La3AlVS7 (space group P63, No. 173), T/K = 600
functional: r²SCAN
ω at 50% κph accumulation: 38 cm-1
ω at 90% κph accumulation: 121 cm-1

MnRh2Ir (space group P4/mmm, No. 123)
functional: r²SCAN
calculated bandgap energy: 0.00 eV

Hf2ZrPd4Sb4 (space group I-42m, No. 121)
functional: HSE06 + spin-orbit coupling
600 K conductivity-to-relaxation-time ratio (undoped): 0.00087 ×10¹⁸ per Ω m s
900 K conductivity-to-relaxation-time ratio (undoped): 0.041 ×10¹⁸ per Ω m s

CdHgMn2Te4 (space group P3m1, No. 156), with the lattice vectors of CdHgZn2Te4
functional: SCAN
maximum site-projected spin moment: 4.444 μB

Bi16O25 (space group I-42m, No. 121)
functional: r²SCAN
convex hull distance ΔE_hull: 45 meV atom⁻¹
cohesive energy: 3.84 eV per atom
crystal density: 9.10 g/cm3
DFT+SOC formation energy: -1.043 eV per atom

ZnSiAsP (space group I212121, No. 24), hole transport
functional: r2SCAN + spin-orbit coupling
(S²σ/τ)_max at T = 300 K: 13 ×10¹⁰ W/(m K² s)
(S²σ/τ)_max at T = 600 K: 43 ×10¹⁰ W/(m K² s)
(S²σ/τ)_max at T = 900 K: 79 ×10¹⁰ W/(m K² s)

ordered Cd0.5Zn0.5Se (space group C2, No. 5)
functional: B3LYP
calculated width of the largest electronic gap close to EF: 2.075 eV
calculated energy separation between the highest filled and lowest empty states: 2.075 eV
expt.: Cd0.5Zn0.5Se (alloy, F-43m): band gap 2.1 eV (experimental value quoted from Adachi's 2009 compilation)

AlB2-type YB2, tungsten atom occupying an yttrium lattice site (WY), substituted fraction x = 1/18
functional: HSE
near-Fermi-level density of states (DOS, window half-width ≈ 0.4 eV): 0.222 states/eV per atom

C14H15NO2S (space group P-1)
functional: r2SCAN+rVV10 shifted to the HSE06 gap
n(589 nm) at 48° from c: 1.62
refractive index at 589 nm for light polarized at 25° to a: 1.82
n (λ = 589 nm, E at 34° to b): 1.91

RhBi2 (space group P-1, No. 2)
functional: HSE06 + spin-orbit coupling
Seebeck coefficient S of the undoped material in its most conductive direction at 300 K: -6 μV K⁻¹
Seebeck coefficient S of the undoped material in its most conductive direction at 600 K: -15 μV K⁻¹
Seebeck coefficient S of the undoped material in its most conductive direction at 900 K: -21 μV K⁻¹
zero-doping Seebeck coefficient at 300 K in the second most conductive principal direction: 16 μV K⁻¹
zero-doping Seebeck coefficient at 600 K in the second most conductive principal direction: 29 μV K⁻¹
zero-doping Seebeck coefficient at 900 K in the second most conductive principal direction: 38 μV K⁻¹

La2Pt3Al4Si (space group P-4m2, No. 115)
functional: r²SCAN
La-site Vzz: 7.05 ×10²¹ V/m²
ηQ(La): 0.90
absolute value of the nuclear quadrupole coupling constant of lanthanum: 35.1 MHz
max. NQR freq. (La): 6.87 MHz
Si-site Vzz: -5.32 ×10²¹ V/m²
ηQ(Si): 0.00

Zn2SiO4 (space group I-42m, No. 121)
functional: r²SCAN
stiffness coefficient c11: 146 GPa
stiffness coefficient c12: 92.9 GPa
stiffness coefficient c13: 102 GPa
stiffness coefficient c33: 135 GPa
stiffness coefficient c44: 56.0 GPa
stiffness coefficient c66: 47.4 GPa

Sr3CeTh2P6 (space group C2/m)
functional: r2SCAN+rVV10
n-type DOS effective mass: 13 mₑ
effective density of states in the conduction band at 300 K: 1.2e+21 per cm³
energy separation between the two lowest conduction bands: 0.00 eV
hole mass: 0.84 mₑ
hole DOS mass mdh: 1.4 mₑ
effective valence band density of states (300 K): 4.1e+19 per cm³

La2PdCu4Ga3 (space group P-4m2)
functional: r²SCAN
stiffness coefficient c11: 133 GPa
stiffness coefficient c12: 66.6 GPa
stiffness coefficient c13: 87.1 GPa
stiffness coefficient c33: 120 GPa
stiffness coefficient c66: 10.9 GPa

Gd2ZnO4 (space group C2/m, No. 12)
functional: r²SCAN
K/G: 2.39
longitudinal wave velocity: 5.22 km s⁻¹
transverse speed of sound: 2.71 km s⁻¹
Debye velocity: 3.03 km s⁻¹
ΘD: 368 K
amorphous limit of the lattice thermal conductivity: 0.98 W m⁻¹ K⁻¹

C28H22CuN8O6 (space group P-1, No. 2)
functional: r2SCAN+rVV10
stiffness coefficient c44: 8.9 GPa
stiffness coefficient c55: 21.1 GPa
stiffness coefficient c66: 11.8 GPa
stiffness coefficient c14: -4.0 GPa
stiffness coefficient c15: -22.8 GPa
stiffness coefficient c16: 17.3 GPa